Formula	Symmetry	Case	lab value	Theory	Remark	Result
ZrPd5In4 (110) surface	P4/mmm	film thickness 4.7 Å	-	DFT (PBEsol)	-	density of states within about 0.2 eV of the Fermi level 0.525 states/eV per atom
Ca7FeHf6N14	P-1	neutral N vacancy	-	r2SCAN meta-GGA	-	change of the net moment by a vacancy 1 μB
Ca2Ag3Ga	Cm	-	-	r2SCAN meta-GGA	-	interband ε2 (3 eV) 5.3; interband ε2 (5 eV) 4.2
MgIn2S4	Imma	on the r2SCAN structure	-	RPA	-	bulk modulus 80 GPa
TlCuCoCl4	I-4	-	-	HSE06 hybrid DFT	-	theoretical band gap 2.9 eV
NaAs	P2_12_12_1	-	-	r2SCAN meta-GGA	-	distance to the next valence band 0.42 eV
CdCN2(01-12)/ZnGa2S4(100), coincidence cell 2	-	-	-	r2SCAN+rVV10 with HSE06 band edges	-	valence offset (film less substrate) 2.33 eV; conduction offset (film less substrate) 2.36 eV
Sc2CrVO6	R3	-	-	HSE06 hybrid DFT	-	theoretical band gap 3.2 eV
Cs2LiCr(CN)6	Fm-3m	-	-	r2SCAN meta-GGA	has imaginary modes; without LO-TO splitting	highest zone-center phonon frequency 2194 cm⁻¹
glassy Al2O3-ZrO2-La2O3-HfO2 (molar ratio 19.9:39.7:17.1:23.3)	-	-	-	r2SCAN with HSE06's shift	a learned potential made the glass	theoretical Tauc gap 5.360 eV; refractive index at 633 nm 2.005
Bi2S3	C2/m	-	-	r2SCAN+rVV10	-	elastic constant (C44) 12.1 GPa; elastic constant (C55) 17.3 GPa; elastic constant (C66) 23.1 GPa; elastic constant (C15) 5.3 GPa; elastic constant (C25) -2.4 GPa; elastic constant (C35) -5.8 GPa
Nb2SSe3	P-6m2	antimony dopant on a niobium site (Sb_Nb) (site 1 of 3), site fraction 1/12	-	DFT-LDA	-	density of states within about 0.4 eV of the Fermi level 0.686 states/eV per atom
triclinic perovskite BiNiO3	-	-	-	r2SCAN+U	-	isochoric specific heat at 298 K 0.322 J/(g K)
Ti5Se6Te4	P-3m1	-	-	r2SCAN+rVV10	-	density 5.586 g/cm³; mean distance to the nearest neighbour 2.621 Å; lattice constant a 3.631 Å; lattice constant c 31.85 Å; mean distance from the Ti site to its 6 nearest neighbours 2.638 Å
Ba4SbI5	C2/m	-	-	revTPSS	-	theoretical band gap 1.5 eV
Ba5(BO3)3Br	C222_1	-	-	r2SCAN meta-GGA	without LO-TO splitting	highest zone-center phonon frequency 1270 cm⁻¹
Ag2Cr2RhS6	C2/m	-	-	r2SCAN + SOC	-	magnetic anisotropy constant 0.23 MJ/m³; magnetic anisotropy energy 0.16 meV per magnetic atom; magnetic hardness parameter 2.04; bound on the energy product 14 kJ/m³; spin magnetisation 0.26 T
Mg2Zn3Si2O8(O2)	C2221	-	-	r2SCAN meta-GGA	-	density 3.63 g/cm³; energy above competing phases 144 meV/atom; cohesive energy 4.93 eV/atom
scheelite-type CaMoO4	I4_1/a	at the r²SCAN equilibrium geometry	band gap = 3.79 eV (tetragonal scheelite, powder, UV-vis diffuse reflectance)	r2SCAN with independent particles and HSE06's gap, where absorption reaches 1 per μm	-	theoretical optical gap 5.13 eV
VNIBr3	P-1	on the lattice of VNICl3	-	rVV10	-	lowest optical phonon at the zone centre (negative if imaginary) 40.47 cm⁻¹
glassy Si0.31C0.43H0.26 (1.889 g/cm3)	-	-	-	r2SCAN+rVV10	a learned potential made the glass; this method failed its lab check; its conductivities tend to be low	Allen-Feldman thermal conductivity at 300 K 0.718 W/(m K); thermal diffusivity at 300 K 0.444 mm²/s
YZrInGa	P4mm	on the lattice of ScZrInGa	-	DFT (PBEsol)	-	resistivity from phonons at 300 K (in the basal plane) 23.63 μΩ cm; resistivity from phonons at 300 K (along c) 71.50 μΩ cm; electron-phonon coupling constant λ 0.553; electrons' mean free path at 300 K 5.332 nm
Sr2AuP	R3m	-	-	AM05	doubtful: it includes the strain energy of another functional's geometry	energy relative to the Fm-3m structure 62.11 meV/atom
KLaZrO4	P-42_1m	-	-	r2SCAN meta-GGA	-	electron mass (in the ab plane) 0.58 m_e